Crystal	Symmetry	Theory	Intraband plasma frequency [eV]	r.m.s. Fermi speed [×10⁵ m/s]	Electrical resistivity times electron MFP [×10⁻¹⁶ Ω m²]	Lowest free-carrier plasma energy [eV]	Largest intraband plasma frequency [eV]	Product of resistivity and electron mean free path along the most favourable axis [×10⁻¹⁶ Ω m²]	experimental value
Rb3Ag2PdCl9	#164	r²SCAN+rVV10	1.43	3.29	82.6	1.42	1.45	78.4	-
TaCoIr2	P4/mmm	DFT (r2SCAN)	4.00	4.27	14.4	3.72	4.51	10.6	-
V3C	#59	DFT (r2SCAN)	3.33	2.94	13.9	2.60	4.08	9.85	-
YScZr2	#38	DFT (r2SCAN)	3.28	3.38	16.2	2.97	3.59	12.2	-
Mo2Mn6P3	#59	DFT (r2SCAN)	1.43	1.29	34.3	1.16	1.70	26.7	-
Cu3PdO6	#10	DFT (r2SCAN)	1.92	2.54	38.6	1.14	2.42	27.7	-
TaMn3Rh4	#123	DFT (r2SCAN)	2.72	4.52	32.1	2.03	3.01	26.9	-
titanium(IV) selenide (TiSe2)	#166	r²SCAN+rVV10	1.82	3.92	66.4	0.62	2.18	48.1	TiSe2 (P-3m1): plasma energy 0.992 eV (single crystal, in the basal plane, 300 K, Drude-Lorentz fit to infrared reflectance)